Calculated properties

* Ti4IrZn in P4/mmm: r2SCAN+SOC volume 15.7 Å3/atom
* Rb2ZnGeTe4 in C2/c: HSE06 volume 38.5 Å3/atom
* ScTiZr6Cu4 in I4mm, biaxial ε∥ = +1.2%, (001) plane: HSE06 volume 19.1 Å3/atom
* TaW4ZrN6 in P-6m2: MACE-MPA-0 (machine-learned potential) volume 10.4 Å3/atom
* Pb6STe5 in C2/m, biaxial ε∥ = +1%, (010) plane: PBEsol volume 32.2 Å3/atom
* Sc3CuSi2 in Pnma: r²SCAN volume 18.4 Å3/atom
* ScCo3Ru3P4 in P-6m2: r²SCAN volume 12.5 Å3/atom
* V2Au in C2/m, -2.4% axial strain in the [001] direction: PET-OMat-S (machine-learned potential) volume 14.8 Å3/atom
* C16H26Cl2N4O4Pt in P-1: r2SCAN+rVV10 volume 9.0 Å3/atom
* tetragonal zircon BiVO4 in I41/amd, biaxial ε∥ = -1.6%, (100) plane: HSE06 volume 14.0 Å3/atom [expt.: unstrained BiVO4 (I41/amd): volume = 14.63 Å³/atom (diffraction)]
* Pb3O4 in Pbam, pressurized to 9 GPa: r²SCAN volume 15.0 Å3/atom [expt.: Pb3O4 (P42/mbc) at ambient pressure: volume = 18.20 Å³/atom (293 K, diffraction)]
* Cr6Ni16Si7 G phase: r²SCAN volume 11.6 Å3/atom
* MgZnAl in Pnma: r²SCAN volume 17.6 Å3/atom
* B19 VPt, +0.8% axial strain in the [010] direction: HSE06 volume 13.9 Å3/atom [expt.: unstrained VPt (P4/mmm): volume = 14.08 Å³/atom (diffraction)]
* USbBi in P4/nmm, biaxial ε∥ = +2.4%, (001) plane: r²SCAN volume 30.3 Å3/atom
* AlS in Imm2: r²SCAN volume 23.4 Å3/atom
* AuSe3 in Pnma: r2SCAN+rVV10 volume 27.0 Å3/atom
* La2AlInO6 in P21/c: PBEsol volume 12.4 Å3/atom
* Ca2MgNSb in P4/mmm: HSE06 volume 20.7 Å3/atom
* Na2Pu2TiSe6 in C2/m: r2SCAN+rVV10 volume 26.2 Å3/atom
* La7YAl8O24 in Pm-3m: r²SCAN volume 10.8 Å3/atom
* Zr2Nb6Mn9Be2 in P-6m2, NM calculation: r²SCAN volume 13.7 Å3/atom
* B6AsP3Sb2 in P1: r²SCAN volume 13.9 Å3/atom
* Zr4Ni8AlGaSb2 in C2/m: HSE06 volume 15.0 Å3/atom
* NiCu4 in I4/m: PET-OMat-S (machine-learned potential) volume 11.5 Å3/atom
* CaPt3P in P4mm: r²SCAN volume 17.5 Å3/atom
* Cr2SnTe5 in P63/mmc: r2SCAN+rVV10 volume 27.2 Å3/atom
* Ba5BiPO2 in Cm: PBEsol volume 31.7 Å3/atom
* BaCu2SnSe4 in Ama2: r2SCAN+rVV10 volume 26.1 Å3/atom [expt.: volume = 26.37 Å³/atom (298 K, diffraction)]
* BaAu3In in I4mm: LDA volume 24.1 Å3/atom
* CdO in R3m: r²SCAN volume 16.3 Å3/atom [expt.: CdO (Fm-3m): volume = 12.94 Å³/atom (diffraction)]
* pyrite-type GeO2: LDA volume 8.7 Å3/atom [expt.: GeO2 (P42/mnm): volume = 9.23 Å³/atom (diffraction)]